Calculated properties

Mg8Te3Se5 (Cm) | rVV10 | calculated electronic band gap 1.59 eV
Nb₅Se₄ (I4/m), +3% biaxial strain in the (110) plane | HSE | calculated electronic band gap 0.00 eV; vs lab value: unstrained Nb5Se4 (I4/m): band gap 0 eV (a metal, no gap)
BaSrAsBr (R3m) | DSH | calculated electronic band gap 2.58 eV
ordered Mg₀.₂₅Zn₀.₇₅S (P-43m) | GGA-PBEsol | calculated electronic band gap 2.30 eV; vs lab value: Mg0.25Zn0.75S (alloy, P63mc): band gap 3.95 eV (film, 300 K, optical transmission)
zirconium tungstate (P-3m1) | rev-vdW-DF2 | calculated electronic band gap 3.44 eV; vs lab value: ZrW2O8 (P213): band gap 4.0 eV
NbAg₃Te₄ (P-43m) | HSE | calculated electronic band gap 1.64 eV
MnFe8Pt2Ni (Pmm2) | HSE12 | calculated electronic band gap 0.00 eV
K2HoNpO6 (Fm-3m) | HSE (remark: 4f levels left out) | calculated electronic band gap 3.08 eV
chalcopyrite zinc silicon phosphide (I-42d) | DD-r²SCANH with spin-orbit coupling | calculated electronic band gap 2.04 eV; vs lab value: band gap 2.08 eV (300 K, pseudodirect, reflectance spectra)
PbGe₂SeTe₂ (I4/mmm) | B3LYP | calculated electronic band gap 1.22 eV
Mg₃Ge₂ (P4₃2₁2) | r²SCAN+SOC | calculated electronic band gap 0.00 eV
Co₃Ba₂N₂ (Cmce) | HSE | calculated electronic band gap 0.11 eV
C₁₂H₁₉N₃O₃ (P2₁) | HSE | calculated electronic band gap 5.34 eV
InPd₂Mg₆ (Immm) | r²SCAN | calculated electronic band gap 0.00 eV
CoMnP₂ (Pmn2₁) | HSE | calculated electronic band gap 0.00 eV
PdRbCsCl₄ (Pmmm) | r²SCAN+rVV10 | calculated electronic band gap 1.90 eV
MgCu₂SiSeS₃ (Cm) | HSE | calculated electronic band gap 2.68 eV
In₅N₂Sb₃ (Imm2), +1.6% uniaxial strain along [010] | GGA-PBEsol | calculated electronic band gap 0.00 eV
InPd₂Sr₆ (Immm) | r²SCAN | calculated electronic band gap 0.00 eV
SnMg₃₁Te₂₄S₈ (Cmm2) | HSEsol | calculated electronic band gap 2.47 eV
disilicon carbide (P4₂/ncm) | HSE | calculated electronic band gap 1.69 eV
Ga0.208Al1.792O3 (R-3c), random alloy | HSE | calculated electronic band gap 7.46 eV
Co₂AgTa (P4/mmm), on the lattice of TaAgAl2 | LDA | calculated electronic band gap 0.00 eV
Ca5Zr3Ge6SiTeO28 (P1) | DD-r²SCANH with spin-orbit coupling | calculated electronic band gap 5.82 eV
Ge2TeSe (R-3m) | GW (G0W0 from HSE06) | calculated electronic band gap 0.56 eV
ordered HgTa₀.₅Nb₀.₅O₃ (P1) | HSE | calculated electronic band gap 3.76 eV
MoCrGaC (P63mc) | r²SCAN | calculated electronic band gap 0.00 eV
AgPdSc(001) surface (Cmcm), 10.7 Å film | HSE | calculated electronic band gap 0.00 eV
ordered Ba₀.₅Sr₀.₅Tl₂Te₂ (P2/m) | rVV10 | calculated electronic band gap 1.09 eV
MoTi₂Ge₂(101) surface (P4/mbm), 12.3 Å film | HSE | calculated electronic band gap 0.00 eV
SnGeS₃ (P-31m) | HSEsol | calculated electronic band gap 0.00 eV; vs lab value: SnGeS3 (P21/c): band gap 2.23 eV
Al2In2N2PAs (Pmm2) | r²SCAN+rVV10 | calculated electronic band gap 0.00 eV